compound; space group; method; result; expt.
vacancy-ordered double perovskite rubidium hexabromotellurate; Fm-3m; r²SCAN+D3; a 10.741 Å; a = 10.774 Å (synchrotron powder X-ray diffraction)
Zr3CO4; P42/mmc; r²SCAN+rVV10; "volumetric mass density 5.59 g/cm³; energy above the convex hull of competing phases 317 meV/atom; E_coh per atom 7.42 eV per atom; N(E_F) 0.14 per eV per atom"; -